Simulation summary

## Cu2GeSSe2 (Cmc21)
PET-OMat-S (machine-learned potential) results
lowest zone-centre optic mode frequency (negative when imaginary): 48.28 cm⁻¹

## GaCdSbTe (R3m), under biaxial strain of +1.5% in the (0001) plane
SevenNet-0 (machine-learned potential) results
lowest zone-centre optic mode frequency (negative when imaginary): 36.94 cm⁻¹

## Sr3SSe2 (P-3m1), +1% [1-100] uniaxial strain
HSE06 results
lowest zone-centre optic mode frequency (negative when imaginary): 76.88 cm⁻¹

## SrHSI (P6_3mc), in the SrHSBr lattice
PBEsol results
remark: doubtful: it relaxed to a cell whose proportions differ from the given one's by over 8%
lowest zone-centre optic mode frequency (negative when imaginary): 43.52 cm⁻¹

## h-BN (P6_3/mmc), +0.5% [11-20] uniaxial strain
GFN1-xTB (tight binding) results
lowest zone-centre optic mode frequency (negative when imaginary): 10.98 cm⁻¹

## In2Sc3Y2N7 (R3m)
HSE06 results
lowest zone-centre optic mode frequency (negative when imaginary): 65.41 cm⁻¹

## La3AlO (P4/mmm)
PBEsol results
lowest zone-centre optic mode frequency (negative when imaginary): 73.27 cm⁻¹

## MoSSe (P21/m), on the lattice of SnSSe
rVV10 results
lowest zone-centre optic mode frequency (negative when imaginary): 78.81 cm⁻¹

## α-SnS (Pnma), under biaxial strain of +2.4% in the (010) plane
r2SCAN results
lowest zone-centre optic mode frequency (negative when imaginary): 33.49 cm⁻¹
directionally averaged lattice thermal conductivity κL at 300 K: 2.875 W/m-K
κl,avg (300 K, no isotope scattering): 2.964 W/m-K
lab value: unstrained SnS (Pnma): thermal conductivity = 1.918 W/(m K) (polycrystal, 99% dense, 323 K, total conductivity from thermal diffusivity)

## InAu2Zr3 (P4/mmm)
HSE06 results
lowest zone-centre optic mode frequency (negative when imaginary): 58.89 cm⁻¹

## ordered AlAs0.25Sb0.75 (Amm2)
PET-MAD-S 1.6 (machine-learned potential) results
lowest zone-centre optic mode frequency (negative when imaginary): 46.86 cm⁻¹
directionally averaged lattice thermal conductivity κL at 300 K: 31.27 W/m-K
κl,avg (300 K, no isotope scattering): 31.91 W/m-K

## NaZnP (P63/mmc)
PBEsol results
lowest zone-centre optic mode frequency (negative when imaginary): 63.15 cm⁻¹

## InYI4 (C2/m)
LDA results
lowest zone-centre optic mode frequency (negative when imaginary): 30.85 cm⁻¹

## Ti3GeSi5 (I4mm)
SevenNet-l3i5 (machine-learned potential) results
lowest zone-centre optic mode frequency (negative when imaginary): 96.80 cm⁻¹

## InPd2Hf (Fm-3m)
PBEsol results
lowest zone-centre optic mode frequency (negative when imaginary): 91.91 cm⁻¹

## Na3La3S3Te2Se (Cm)
PBEsol results
lowest zone-centre optic mode frequency (negative when imaginary): 54.75 cm⁻¹
direction-averaged optical dielectric constant: 6.327
orientationally averaged refractive index in the long-wavelength limit: 2.515

## TiGaO (P4/nmm)
HSE06 results
lowest zone-centre optic mode frequency (negative when imaginary): 100.6 cm⁻¹

## Zr2YN3 (I4/mmm)
HSE06 results
lowest zone-centre optic mode frequency (negative when imaginary): 179.8 cm⁻¹

## K2PBr5 (I4mm), in the K2PCl5 lattice
r2SCAN+D3(BJ) results
lowest zone-centre optic mode frequency (negative when imaginary): -25.35 cm⁻¹
direction-averaged optical dielectric constant: 4.197
orientationally averaged refractive index in the long-wavelength limit: 2.049
ne − no: -0.299

## ordered MoS0.25Te1.75 (P3m1), -1% [0001] uniaxial strain
rVV10 results
lowest zone-centre optic mode frequency (negative when imaginary): 16.15 cm⁻¹

## ordered Ge0.125Si0.875 (Pmm2)
r2SCAN results
lowest zone-centre optic mode frequency (negative when imaginary): 112.4 cm⁻¹
directionally averaged lattice thermal conductivity κL at 300 K: 65.26 W/m-K
κl,avg (300 K, no isotope scattering): 72.09 W/m-K

## GaCuCl4 (I-4)
vdW-DF results
remark: doubtful: it relaxed to a cell whose proportions differ from the given one's by over 8%
lowest zone-centre optic mode frequency (negative when imaginary): 49.53 cm⁻¹

## Ag7Si (Fm-3m)
MACE-MPA-0 (machine-learned potential) results
lowest zone-centre optic mode frequency (negative when imaginary): 23.20 cm⁻¹

## Y4NO3 (Pm-3m)
SevenNet-0 (machine-learned potential) results
lowest zone-centre optic mode frequency (negative when imaginary): 97.87 cm⁻¹

## ZnLa2Ca (P4mm)
PBEsol results
lowest zone-centre optic mode frequency (negative when imaginary): 62.40 cm⁻¹
phonon-limited basal-plane resistivity at 300 K: 78.30 μΩ cm
c-axis ρe-ph at 300 K: 94.93 μΩ cm
electron-phonon interaction constant lambda: 0.960
electron mean free path λ (300 K): 1.966 nm

## Zn5S2Se2Te (R3m), (10-10) biaxial strain, ε∥ = +3%, ε⊥ = 0
MACE-MPA-0 (machine-learned potential) results
lowest zone-centre optic mode frequency (negative when imaginary): 34.82 cm⁻¹

## Zr2CuSb3 (P-4m2)
PET-OMat-S (machine-learned potential) results
lowest zone-centre optic mode frequency (negative when imaginary): 70.67 cm⁻¹

## ReO3-type WO3
HSE06 results
remark: doubtful
lowest zone-centre optic mode frequency (negative when imaginary): -332.8 cm⁻¹

## γ-TiCu (P4/nmm), +1.2% biaxial strain in the (100) plane
GAM results
lowest zone-centre optic mode frequency (negative when imaginary): 186.8 cm⁻¹

## CdSrAsI (R-3m), under biaxial strain of +2% in the (0001) plane
PET-OMat-S+D3(BJ) (machine-learned potential) results
lowest zone-centre optic mode frequency (negative when imaginary): 27.29 cm⁻¹

## WZnO4 (I4_1/a)
r2SCAN results
lowest zone-centre optic mode frequency (negative when imaginary): -75.54 cm⁻¹
direction-averaged optical dielectric constant: 4.653
orientationally averaged refractive index in the long-wavelength limit: 2.157
ne − no: -0.135
lab value: WZnO4 (P2/c): refractive index = 2.19 (single crystal, at 633 nm)

## SnGe5S2Te4 (Cm), -2% [100] uniaxial strain
PBEsol results
remark: doubtful: the cells may differ in a second way, such as a distortion that only some of them made, so their differences needn't come from the stated change
lowest zone-centre optic mode frequency (negative when imaginary): 41.05 cm⁻¹